Computed values

* rock-salt hafnium(IV) carbide, external pressure of 8 GPa: r2SCAN meta-GGA electron-phonon interaction constant lambda 0.173, electronic MFP λe (T = 300 K) 28.26 nm
* CeIr2Si2 (I4/mmm, tetragonal): r2SCAN meta-GGA enthalpy of formation -1.13 eV atom⁻¹
* Zr2CN (P4/mmm, tetragonal), biaxial ε∥ = +2.4%, (001) plane: DFT (PBEsol) calculated bandgap energy 0.00 eV
* SrAl2HfO6 (I-42m, tetragonal): MACE-MPA-0+D3(BJ) (machine-learned potential) minimum optical phonon frequency ω_min at the Γ point (imaginary modes negative) -221.4 1/cm
* Zr2RuC (P63/mmc): DFT (PBEsol) stiffness matrix element C33 361.8 GPa, stiffness matrix element C44 61.22 GPa, ν_VRH 0.308, longitudinal wave velocity of the polycrystalline aggregate 6.095 km/s, shear sound speed (polycrystalline) 3.207 km/s, Debye characteristic temperature from elastic data 431.1 K
* potassium lanthanum sulfide (KLaS2) (R-3m, rhombohedral): HSE06, on the structure from r2SCAN+rVV10, of the electrons alone, at long wavelengths HSE06 refractive index 2.063, birefringence Δn calculated with HSE06 0.240
* ordered Mg0.25Cd0.25Zn0.5O (P3m1, trigonal), biaxial ε∥ = -1.5%, (0001) plane: DFT (PBEsol) orientationally averaged effective hole mass (harmonic average) 0.460 m0, strain energy Es 3.333 meV per atom, ⟨σ∥⟩ (tension positive) -2.644 GPa
* InB2N2P (I-4m2, tetragonal): DFT (PBEsol) (remark: without LO-TO splitting) highest optical phonon frequency at Γ 864 1/cm
* ScAlAs2 (P-4m2): DFT (PBE) enthalpy of formation -0.62 eV atom⁻¹
* Li4HgP2 (Immm): r2SCAN+rVV10 (remark: without LO-TO splitting) highest optical phonon frequency at Γ 485 1/cm
* B2 NiGa (Pm-3m): MACE-MPA-0 (machine-learned potential) Hill shear modulus 35.33 GPa, Young's modulus E in the Hill approximation 98.48 GPa, stiffness matrix element C11 168.4 GPa, stiffness matrix element C12 147.4 GPa, stiffness matrix element C44 74.63 GPa, ν_VRH 0.394
* sodium iodide (NaI) (Fm-3m, cubic): PET-OMAD-S (machine-learned potential) mean atomic volume 32.9 Å³ per atom; vs experiment: volume = 33.90 Å³/atom (diffraction)